DFT results

crystal  symmetry  case  functional  remark  result  experiment
Na3SiTe3  P21/c  -  r²SCAN+rVV10  -  average QTAIM atomic volume of Na 10.9 Å^3; average QTAIM atomic volume of Si 15.9 Å^3; average QTAIM atomic volume of Te 54.7 Å^3  -
Hg₂ZnS₃  Cmc2₁, #36  S antisite on the Zn site  r²SCAN with HSE06 band edges  further charges may be stable  no. of unpaired electrons for defect charge +3 1; no. of unpaired electrons for defect charge +2 0.00; no. of unpaired electrons for defect charge +1 1; no. of unpaired electrons for defect charge 0 0.00  -
TaHO2  R3m  -  r²SCAN+rVV10  -  energy barrier for interlayer sliding 2.27 meV/Å^2; energy barrier for interlayer sliding at the more resistant gap if two exist 2.27 meV/Å^2  -
BaCaAuSi₃  Fmmm, #69  -  DFT-r2SCAN  -  average Bader charge of Ba 1.26 e; average Bader charge of Ca 1.43 e; average Bader charge of Au -1.23 e; average Bader charge of Si -0.49 e  -
YbMg₂Sb₂  P3̄m1, #164  -  r²SCAN+rVV10  -  interband contribution to ε2 at 3 eV 13; interband contribution to ε2 at 5 eV 12  -
c-trizirconium tetranitride  -  under biaxial strain of +1% in the (110) plane, other dimensions fixed  DD-RSH-CAM  -  theoretical smallest valence-to-conduction band gap at the same k-point 1.537 eV  unstrained Zr3N4 (cubic Th3P4 type, I-43d): band gap 1.6 eV (direct; spectroscopy combined with theory, soft X-ray spectroscopy)
Ag₂MgSiSe₃S  Cm, #8  N substituting for S  r²SCAN with HSE06 band edges  further charges may be stable  no. of unpaired electrons for defect charge 0 1; no. of unpaired electrons for defect charge -1 0.00  -
vanadium hemicarbide  P3̄m1, #164  -  AM05  -  volume 11 Å3/atom  V2C (Pbcn): volume 10.99 Å³/atom (diffraction)
a-Si₃N₄  -  Pt interstitial defect  DFT-HSE06  this method missed its lab check in oxides; a learned potential made the glass; only 2 of 6 sites gave a value  SD of vertical charge transition level from E_VBM across defect sites (q: +3 → +2) 0.19 eV  -
TiZn3  P63/mmc  (0001) surface, 4.3 Å film  DFT-r2SCAN  -  theoretical VBM–CBM gap 0.0 eV  -
CaCrTi(PO₄)₃  R3c, #161  -  r²SCAN+U  -  electron DOS effective mass 13 mₑ; CB effective density of states at 300 K 1.1e+21 cm⁻³; energy of the next same-spin conduction band above the lowest conduction band 0.00 eV; mh* (DOS) 26 mₑ; effective density of states at the valence band edge at 300 K 3.3e+21 cm⁻³; ΔE to next VB (same spin) 0.00 eV  -
silver(I) cyanate  P2₁/m, #11  -  r²SCAN+rVV10  -  main component Vzz of the EFG tensor at Ag -19.6 ×10²¹ V/m²; asymmetry parameter η of the Ag EFG tensor 0.21; main component Vzz of the EFG tensor at C -3.32 ×10²¹ V/m²; asymmetry parameter η of the C EFG tensor 0.32; main component Vzz of the EFG tensor at O 8.71 ×10²¹ V/m²; asymmetry parameter η of the O EFG tensor 0.26  -
Ca2BiAs2  P4/mbm  -  DFT-HSE06  -  theoretical Eg^SOC 0.00 eV  -
Ir₂CuGa₂  P4/mbm, #127  -  DFT-r2SCAN  -  theoretical Eg^SOC 0.00 eV  -
PuC₁₀O₂N₂H₁₀Cl₄  P1̄, #2  -  DFT-HSE06  -  theoretical minimum direct band gap 3.06 eV  -
Y₂NiB₄O₁₀  P2₁/c, #14  -  r²SCAN+U  -  effective density of states at the valence band edge at 300 K 2.2e+20 cm⁻³; ΔE to next VB (same spin) 0.00 eV; magnitude of the VBM offset between spin channels 0.40 eV  -
MgZn3O4  P-43m  temperature: 300, grain: 20  DFT-r2SCAN  -  c-axis κ_lat at 300 K from first-principles Boltzmann transport (r²SCAN) 34.48 W/(m·K)  -
LiAu3Sn4  P63mc  -  DFT-r2SCAN  -  modulus of rigidity 23 GPa; modulus of elasticity in tension 62 GPa  -
Y3Pd12Al  P4/mmm  -  DFT-r2SCAN  -  nearest-neighbour Pd–Al distance 2.69 Å; nearest-neighbour Pd–Pd distance 2.69 Å; nearest-neighbour Y–Pd distance 2.88 Å  -
BaCaMgP₂  Cmc2₁, #36  -  r²SCAN+rVV10 and r²SCAN  signs depend on the cell's orientation  piezoelectric constant d15 2.0 pC/N; piezoelectric constant d24 8.5 pC/N; piezoelectric constant d31 -1.7 pC/N; piezoelectric constant d32 11.2 pC/N; piezoelectric constant d33 -15.1 pC/N  -
iron(III) arsenate  P6₄22, #181  -  DFT-HSE06  -  theoretical minimum direct band gap 4.51 eV  -
SrLa₂Au  P4mm, #99  -  SG4  without LO-TO splitting  highest phonon wavenumber at q = 0 (without LO–TO splitting) 113 cm-1  -
BaSrAuN  Cmcm, #63  -  r²SCAN+rVV10  -  energy above hull (E_hull) 0.0 meV atom⁻¹; atomisation energy per atom 3.96 eV per atom; density ρ 7.26 g/cm3; ΔEf with SOC -0.743 eV per atom  -
I4/mmm Dy2O2Te(103) on F-43m GaAs(110)  -  -  r²SCAN+rVV10 with HSE06 band edges  4f levels left out  valence band offset ΔEv (positive if lower in GaAs) -0.12 eV; conduction band offset ΔEc (positive if lower in GaAs) 0.24 eV  -